Simulation summary

[HSE] calcium pyrovanadate (P-1, no. 2), +2% equibiaxial strain in (001): theoretical band-gap energy = 4.5 eV; vs lab value: unstrained Ca2V2O7 (P-1): band gap 2.67 eV (powder, UV-visible absorption edge)
[HSE] PbEuTe2 (P4/mmm): theoretical band-gap energy = 1.3 eV
[HSE] Li2PaNpS4 (P2/m, no. 10): theoretical band-gap energy = 0.0 eV
[r²SCAN] Mn2Ni2Au (P4/mbm, no. 127): theoretical band-gap energy = 0.0 eV
[LDA+SOC] ZrWV4 (F-43m, no. 216): theoretical band-gap energy = 0.0 eV
[HSE06 with spin-orbit coupling] BiSbTe2 (P3m1, no. 156): theoretical band-gap energy = 0.0 eV
[GGA-PBEsol] BeS (P42/mnm), +1% uniaxial strain along [001], other dimensions held: theoretical band-gap energy = 3.1 eV; vs lab value: unstrained BeS (F-43m): band gap 5.5 eV
[HSE] Hf2ScN (P63/mmc): theoretical band-gap energy = 0.0 eV
[HSE] AlV3O9 (C2/c, no. 15): theoretical band-gap energy = 4.0 eV
[HSE] RbMnAs2O7 (P-1, no. 2): theoretical band-gap energy = 3.0 eV
[HSE] TaNi2 (P6/mmm, no. 191): theoretical band-gap energy = 0.0 eV
[r²SCAN] NdCuOSe (P4/nmm) (remark: 4f levels left out): theoretical band-gap energy = 1.9 eV
[HSE] RbNaTiS3 (Cmcm): theoretical band-gap energy = 2.3 eV
[HSE] CsInWO4BrCl (P-1, no. 2): theoretical band-gap energy = 4.7 eV
[r²SCAN] Y2Rh3In (P-3m1, no. 164): theoretical band-gap energy = 0.0 eV
[HSE] tetragonal barium metaplumbate (I4/mcm, no. 140): theoretical band-gap energy = 0.3 eV
[HSE] CaZn2F6 (C2/m): theoretical band-gap energy = 6.9 eV
[r²SCAN+rVV10] Ba2RhPtBi4 (Amm2, no. 38): theoretical band-gap energy = 0.0 eV
[r²SCAN+rVV10] Zn2Sn2SbAs3 (C2, no. 5): theoretical band-gap energy = 0.2 eV
[r²SCAN+rVV10] GaSn2Bi (P4/mmm): theoretical band-gap energy = 0.0 eV
[r²SCAN] CaLaPt10Sb2 (R-3, no. 148): theoretical band-gap energy = 0.0 eV
[DFT-LDA] Ni5InSn2 (Cmmm, no. 65): theoretical band-gap energy = 0.0 eV
[HSE] CaNiOTe (P21/m): theoretical band-gap energy = 1.3 eV
[BLYP] Zr3Co4Ge2Si2 (Immm, no. 71): theoretical band-gap energy = 0.0 eV
[HSE] Mn2Mo3O8 (P6_3mc, no. 186): theoretical band-gap energy = 2.6 eV
[OFR2] Rh2CuAl3 (P4/mmm, no. 123), (1 0 1) facet, t_film = 11.2 Å: theoretical band-gap energy = 0.0 eV
[WC] RbLiZnSe2 (I-4m2, no. 119): theoretical band-gap energy = 1.8 eV
[r²SCAN] La5Co4 (C2/m): theoretical band-gap energy = 0.0 eV
[HSE] BaWO3(SeO3) (P2_1/c, no. 14): theoretical band-gap energy = 5.0 eV
[HSE] Ba2SbI (R-3m, no. 166): theoretical band-gap energy = 1.5 eV
[HSE] Ga3GeSbAs2 (Imm2, no. 44): theoretical band-gap energy = 0.7 eV
[HSE] Cu2Zn0.75Mg0.25SiS4 (Pmn21), random alloy: theoretical band-gap energy = 2.7 eV